Simulation summary

With r2SCAN meta-GGA, we obtain for Ba4YBi3O12 (Im-3m) an asymmetry parameter of the electric field gradient at Bi of 0.00, a magnitude of CQ(Bi) of 229 MHz and a position of the highest-frequency peak in the bismuth NQR spectrum of 38.2 MHz.
Calculations on CaHfO3 (Cmcm) with r2SCAN meta-GGA yield a me*[010] of 0.48 mₑ, an electron mass parallel to the c-axis of 0.50 mₑ and an electron effective mass along [100] of 1.9 mₑ.
Calculations on K2Mg(H2P2O7)2·2H2O (P-1) (temperature: 300 K) with r2SCAN meta-GGA yield a lattice contribution to the thermal conductivity of 1.2 W/m-K, an isotope-pure lattice thermal conductivity (LTC) of 1.2 W/m-K, a lattice contribution to the thermal conductivity with 100 nm grains of 1.1 W/m-K and a constant-volume volumetric heat capacity ρc_v of 1.97 MJ/(m³ K).
Calculations on GaAlSrB2O7 (R3) with EV93 yield an electron band mass of 0.59 mₑ.
Calculations on cristobalite-type BPO4 with r2SCAN meta-GGA yield a wavenumber of the most intense Raman band of 483 1/cm, a percentage of the total Raman spectral area in the strongest line of 59, a Raman scattering efficiency S of the strongest mode of 64 ×10⁻⁹ per cm per sr, a Raman scattering efficiency integrated over the whole spectrum of 110 ×10⁻⁹ per cm per sr and an average electronic dielectric constant of 2.53. Experiment gives it an electronic permittivity of 2.7 (tetragonal I-4, single crystal, in the basal plane, 300 K, FTIR reflectivity).
Calculations on a random alloy of Zr0.5Hf0.5O2 (P21/c) with HSE06 hybrid DFT yield an Ec(k ≈ (0.45, 0, 0.14)) − E_VBM of 5.37 eV.
With r2SCAN meta-GGA, we obtain for SnGaAg2Ba (P4/nmm) a N(EF) of 0.54 per eV per atom.
Calculations on MnSrO3(110) (C2221) (outermost layer Sr, subsurface O, from the bulk band edges) with r2SCAN+U yield a surface EA of 2.61 eV.
With HISS+SOC, we obtain for LaW2Ge2C (P4/mmm) a calculated energy gap of 0.00 eV.
Calculations on ZnIrMgSc (F-43m) with r2SCAN meta-GGA yield a reflectivity at 450 nm of 45 %, a reflectivity at 550 nm of 35 %, a reflectivity at 633 nm of 49 % and a reflectivity at 650 nm of 53 %.
With HSE06 hybrid DFT, we obtain for ordered ZnSe0.75S0.25 (R3m) a calculated energy gap of 2.48 eV.
Calculations on Sc4S3O5 (Cm) with r2SCAN meta-GGA yield a mean clamped-ion dielectric constant of 4.878 and a polarization-averaged long-wavelength refractive index of 2.209.
With HISS, we obtain for VAg3Te4 (P-43m) (under biaxial strain of +2% in the (110) plane, other dimensions fixed) a lowest optical-branch frequency at the BZ center (negative for an imaginary mode) of 35.87 1/cm.
With r2SCAN+SOC, we obtain for electrons in K4I2O9 (P63/mmc) an absolute Seebeck coefficient S(T = 600 K) at doping level N = 1e+18 cm⁻³ of -537 μV/K, an absolute Seebeck coefficient S(T = 600 K) at doping level N = 1e+19 cm⁻³ of -340 μV/K, an absolute Seebeck coefficient S(T = 600 K) at doping level N = 1e+20 cm⁻³ of -155 μV/K and an absolute Seebeck coefficient S(T = 600 K) at doping level N = 1e+21 cm⁻³ of -37 μV/K.
Calculations on Pd2BaP2(100) (P4/mmm) (outermost layer a half-occupied layer of PdP2, subsurface BaPd) with r2SCAN meta-GGA yield a tensile surface stress τ averaged over in-plane directions of 0.4 N/m.
With r2SCAN+rVV10, we obtain for a-(SiO2)0.798(Al2O3)0.093(GeO2)0.109 (remark: a learned potential made the glass; the cells have voids) an electronic contribution to the dielectric constant of 2.26 and a static dielectric constant (electronic + ionic) of 4.36.
Calculations on InCuRhTi (F-43m) with r2SCAN meta-GGA yield an elastic modulus c11 of 187 GPa, an elastic modulus c12 of 149 GPa and an elastic modulus c44 of 60.9 GPa.
Calculations on a Ni4B3 contact on diamond(100) with r2SCAN with HSE06 band edges (remark: this method failed its lab check) yield a barrier height ΦBn of 4.29 eV and a barrier height ΦBp of 1.01 eV.
With r2SCAN+U, we obtain for low-temperature tetragonal NiLa2O4(100) a surface ionization energy of 5.20 eV.
With r2SCAN meta-GGA, we obtain for NiSi (C2/m) a Bader partial charge averaged over Ni sites of -0.47 e and a Bader partial charge averaged over Si sites of 0.47 e.
With r2SCAN+rVV10, we obtain for Sr3CaY3Te8 (R-3m) a heat of formation of -1.82 eV atom⁻¹.
With evGW0@r2SCAN, we obtain for cinnabar (HgS) (P3221) (-0.75% uniaxial deformation along [0001]) a calculated direct band gap of 2.540 eV. In experiments on unstrained HgS (P3121), the band gap is 2.1 eV (red form).
With HSE06 hybrid DFT, we obtain for TiSbO3Cl (C2/m) a calculated energy gap of 2.75 eV.
With r2SCAN meta-GGA, we obtain for SnCuSc (P63mc) an absorptive part of the interband relative permittivity at 3 eV of 13 and an absorptive part of the interband relative permittivity at 5 eV of 11.